* Be$_{19}$N$_{12}$S [No. 194]: DFT-r2SCAN formation energy -1.02 eV atom⁻¹
* L10 CoNi: DFT-r2SCAN formation energy -0.01 eV atom⁻¹
* Tl$_{3}$Pu$_{2}$VSe$_{6}$ [No. 12]: r2SCAN+rVV10 formation energy -1.17 eV atom⁻¹
* Fe$_{6}$AlGe [No. 166]: DFT-r2SCAN formation energy -0.08 eV atom⁻¹
* A15 Nb$_{3}$Pb: PET-OMATPES (a learned potential that was trained on r2SCAN), at its own relaxed structure and not DFT's formation energy 0.04 eV atom⁻¹ [observed: formation enthalpy = -41.6 kJ/mol (high-temperature direct synthesis calorimetry)]
* HfZr3As4 [P3m1]: DFT-r2SCAN formation energy -1.29 eV atom⁻¹
* Mg$_{3}$TiAg$_{4}$ [No. 123]: DFT-HSE06 formation energy -0.08 eV atom⁻¹
* Ba$_{3}$AlN$_{3}$ [No. 12]: DFT-HSE06 formation energy -0.68 eV atom⁻¹
* Cd5S2Se3 [I-4m2]: DFT-r2SCAN formation energy -0.78 eV atom⁻¹
* Sc3Ru2Fe [P4/mmm]: DFT-r2SCAN (remark: doubtful: it includes the strain energy of another functional's geometry) formation energy -0.36 eV atom⁻¹
* KNa$_{2}$PuCl$_{6}$ [No. 146]: r2SCAN+rVV10 formation energy -2.29 eV atom⁻¹
* CsZr$_{14}$S$_{12}$ [No. 65]: DFT-r2SCAN formation energy -1.60 eV atom⁻¹
* Sc3Pt2 [P-3m1]: DFT-r2SCAN formation energy -1.16 eV atom⁻¹
* Ge$_{2}$As$_{2}$Te$_{5}$ [No. 156]: rev-vdW-DF2 formation energy -0.05 eV atom⁻¹
* YLu$_{2}$F$_{3}$Br$_{6}$ [No. 12]: HSE06+D3(BJ) formation energy -2.94 eV atom⁻¹
* CsTmBeSe$_{3}$ [No. 11]: r2SCAN+rVV10 formation energy -1.64 eV atom⁻¹
* MoBr$_{3}$ [No. 59]: SCAN formation energy -0.76 eV atom⁻¹ [observed: MoBr3 (phase not stated): formation enthalpy = -284 kJ/mol (298 K)]
* Ag$_{2}$HfGeO$_{5}$ [No. 12]: DFT-r2SCAN formation energy -1.83 eV atom⁻¹
* Pd3Sb [Pmmn]: DFT-r2SCAN formation energy -0.39 eV atom⁻¹
* Pd$_{4}$AuCuSn$_{2}$ [No. 38]: DFT-r2SCAN formation energy -0.34 eV atom⁻¹
* La2CoSn [R3m]: DFT-PBEsol formation energy -0.33 eV atom⁻¹
* Cu$_{2}$TaO$_{4}$ [No. 2]: DFT-r2SCAN formation energy -1.83 eV atom⁻¹
* Cu$_{11}$Mg$_{4}$Sn$_{4}$SbTe$_{20}$ [No. 121]: r2SCAN+rVV10 formation energy -0.29 eV atom⁻¹
* alpha-Cu$_{3}$V$_{2}$O$_{8}$ [No. 2]: r2SCAN+U formation energy -1.64 eV atom⁻¹